Tl2Hg2PtBr8 (space group C2/m) by r2SCAN+rVV10 => normalized first moment of the occupied Pt 5d projected density of states about the VBM -1.54 eV, Br 4p orbital occupancy per atom 5.4, normalized first moment of the occupied Br 4p projected density of states about the VBM -2.51 eV
orthorhombic Sb2Se3 (100)/cubic CdS (110) interface by r2SCAN+rVV10 => interface separation energy 0.36 J/m2, shortest nearest-neighbor distance across the interface 3.01 Å, interface dipole -0.56 eV
CsSc12Zr8B4S18 (space group Pmm2, No. 25) by r2SCAN+rVV10 => area-weighted mean surface energy from the Wulff construction 0.60 J/m2, area fraction of the dominant facet family in the Wulff shape 69 %, equilibrium morphology flatness 3.96, elongation of the crystal's equilibrium form 1.02, Wulff shape sphericity Ψ 0.65, nanoparticle formation energy (size 5 nm) -1.729 eV atom⁻¹
Sc5Si3–GaAs (001) interface by r²SCAN => energy per unit interface area -0.51 J/m2
Tl2Bi8S13 (space group C2/m, No. 12) by r2SCAN+rVV10 => avg. Bader vol. (Tl) 31.6 Å3, avg. Bader vol. (Bi) 22.3 Å3, avg. Bader vol. (S) 28.5 Å3
ZrRhAu (space group P6_3/mmc, No. 194) by r²SCAN => EFG Vzz (Zr) 7.13 ×10²¹ V/m², (Vxx − Vyy)/Vzz at the Zr site 0.00, Zr quadrupolar coupling constant CQ (absolute value) 30.3 MHz, highest nuclear quadrupole resonance frequency of zirconium 9.10 MHz, EFG Vzz (Rh) 11.3 ×10²¹ V/m², (Vxx − Vyy)/Vzz at the Rh site 0.00
La2Cu2O5 (space group C2/m, No. 12) by r2SCAN shifted to the HSE06 gap => refractive index at 52° from [001] at a wavelength of 589 nm 2.00, refractive index for 589 nm light polarised at an angle of 32° to the a-axis 2.32, refractive index along the b axis at 589 nm 3.12
TaNi2Te3 (space group P2_1/m, No. 11) by r2SCAN+rVV10 => E_form -0.38 eV atom⁻¹
Sr4Pd4O11 (space group Pm, No. 6) by r2SCAN shifted to the HSE06 gap => RI (long-wavelength limit) 3.72, ion-clamped dielectric constant 13.8, n at 589 nm 4.36, Δn (long-wavelength limit) 0.267, birefringence Δn at 589 nm 0.406, absorption threshold for vertical transitions at α = 1 μm⁻¹ 1.18 eV
Na2UO2(BO3) (space group Cmcm, No. 63), (001) surface, terminated by half a plane of Na over O, from the bulk band edges by HSE => surface EA 0.97 eV
BaSi6N8 (space group Imm2, No. 44) by r²SCAN => E_form -1.32 eV atom⁻¹
HfZrO4 (space group Pc), Mg on Hf's site next to Mg on Hf's site, an ordered alloy by PBE0 (remark: the host may rearrange around Mg_Hf–Mg_Hf(-2)) => binding energy of the complex for (Mg_Hf-Mg_Hf)^{-2} formed from Mg_Hf^{-1} + Mg_Hf^{-1} (positive if bound) 1.28 eV
V2O5 (space group Cc, No. 9) by HSE03 => atomic volume 17.7 A^3/atom; vs expt.: V2O5 (Pmmn): volume 12.65 Å³/atom (diffraction)
Na2PdP2O7 (space group C2/c), holes by HSE06+SOC (remark: The holes are so heavy that they may hop rather than move in bands, which the calculation assumes) => highest power factor normalised by the relaxation time at room temperature 12 ×10¹⁰ W/(m K² s), highest power factor normalised by the relaxation time at 600 K 15 ×10¹⁰ W/(m K² s), highest power factor normalised by the relaxation time at 900 K 14 ×10¹⁰ W/(m K² s)
CaScS2 (space group R-3m, No. 166) by r²SCAN => theoretical density 3.103 g/cc, mean nearest-neighbor separation 2.679 Å, length of lattice vector a 3.808 Å, lattice parameter c 19.07 Å, ⟨dNN⟩ (Sc site, 6-fold coordination) 2.644 Å
In2NAs (space group R3m, No. 160) by vdW-DF-cx => DOS near EF (about ±0.2 eV) 0.199 states/eV per atom
FeGa4Al (space group I4/mcm, No. 140) by r²SCAN => Fe atomic magnetic moment μ(Fe) 1.74 μB
La3IrIn3Ge2 (space group P-62m) by r²SCAN => G 49.3 GPa, E 122 GPa, Poisson's ratio (μ) 0.24, theoretical density 8.24 g/cc, bulk modulus −V(∂P/∂V) 78.5 GPa, universal anisotropy factor AU 0.25
K(H3PO4)(H2PO4) (space group P21/c) by r²SCAN => K 3p orbital occupancy per atom 6.0, normalized first moment of the occupied K 3p projected density of states about the VBM -10.57 eV, H 1s orbital occupancy per atom 0.4, normalized first moment of the occupied H 1s projected density of states about the VBM -7.31 eV, P 3p orbital occupancy per atom 1.1, normalized first moment of the occupied P 3p projected density of states about the VBM -5.14 eV
NiB on SiGe(001) by r2SCAN with HSE06 band edges (remark: this method failed its lab check) => electron barrier height 0.69 eV, hole barrier height 0.34 eV
cubic SrTiO3, +3% shear strain between [001] and [110] by r²SCAN => computed minimum direct band gap 2.510 eV; vs expt.: unstrained SrTiO3 (cubic perovskite, Pm-3m): smallest direct gap 3.75 eV (Γ-Γ)
high-pressure orthorhombic FeP4, mobile holes (h⁺) by r2SCAN+SOC (remark: The undoped crystal's own electrons and holes change the coefficient by 10 μV/K or more up to 10¹⁸ per cm³ at 900 K, and the second set's often at heavier doping and lower temperature too. Those values hang on the gap, and on giving electrons and holes the same relaxation time. r2SCAN usually makes a gap too narrow. HSE06 gives these bands a gap of 1.81 eV) => highest power factor normalised by the relaxation time at room temperature 12 ×10¹⁰ W/(m K² s), highest power factor normalised by the relaxation time at 600 K 29 ×10¹⁰ W/(m K² s), highest power factor normalised by the relaxation time at 900 K 42 ×10¹⁰ W/(m K² s)
Hf4RhCu (space group P4/mmm) by r²SCAN => length of lattice vector a 3.208 Å, lattice parameter c 10.86 Å
LaZn2In2 (space group I4/mmm, No. 139) by r²SCAN => unscreened Drude ħω_p 4.55 eV, smallest principal value of unscreened ħω_p 3.58 eV, first (lowest) plasmon energy 12.19 eV, plasmonic figure of merit −ε′/ε″ at 633 nm 0.06, solar absorptance of an opaque sample 40 %, light transmittance τv of a 10 nm layer 18 %
Ti2GaN (space group R-3m, No. 166) by HSE => single-crystal elastic constant C13 94.30 GPa, single-crystal elastic constant C33 321.0 GPa, single-crystal elastic constant C44 101.3 GPa, polycrystalline Poisson's ratio ν (Hill average) 0.230, longitudinal sound speed in the polycrystalline material 7.513 km/s, transverse sound velocity vt of the polycrystalline aggregate 4.450 km/s
zinc-blende Si0.5Ge0.5 (space group F-43m, No. 216), hydrogen–vacancy complex (H_i–V_Ge), an ordered alloy by r²SCAN (remark: v_Ge–H_i(0) can rearrange into a lower defect; v_Ge(-1) can rearrange into a lower defect) => binding energy of the complex for (V_Ge-H_i)^{0} formed from V_Ge^{-1} + H_i^{+1} (positive if bound) 2.26 eV
β-Al0.75In0.5Ga0.75O3/β-Ga1.75In0.25O3 heterostructure on a (001) β-Ga2O3 substrate by a dielectric-dependent hybrid+SOC (remark: this method failed a lab check: barrier for holes) => valence-band edge of β-Al0.75In0.5Ga0.75O3 above that of β-Ga1.75In0.25O3 0.102 eV
Ca2Zn3Ga4Ge (space group P-4m2, No. 115) by r²SCAN => unscreened Drude ħω_p 5.07 eV, smallest principal value of unscreened ħω_p 1.90 eV, first (lowest) plasmon energy 13.44 eV, solar absorptance of an opaque sample 38 %, light transmittance τv of a 10 nm layer 17 %, bandwidth of hyperbolic dispersion 0.00 eV
FeSn(BO3)2 (space group P-1) by r2SCAN+U => vibrational free energy F_vib at T = 50 K 100 meV/atom, vibrational free energy F_vib at T = 100 K 99 meV/atom, vibrational free energy F_vib at T = 200 K 93 meV/atom, vibrational free energy F_vib at T = 298 K 81 meV/atom, vibrational free energy F_vib at T = 600 K 15 meV/atom, vibrational free energy F_vib at T = 1000 K -123 meV/atom
rhombohedral Ti5Al2C3 (0001)/TiO2 (112) (I4_1/amd) interface by r2SCAN+rVV10 (remark: this method failed a lab check: work of separation) => interface separation energy 3.00 J/m2
TaMo3Se7Te (space group P3m1), neutral Te-on-Mo antisite (site 2 of 3), 36-atom cell by DFT-LDA => DOS near EF (about ±0.4 eV) 0.331 states/eV per atom
CoAl2O4 (space group Fd-3m) by r2SCAN+U => computed energy gap 4.04 eV; vs expt.: CoAl2O4 (Fd-3m): band gap 3.9 eV (powder, nanostructure, diffuse reflectance)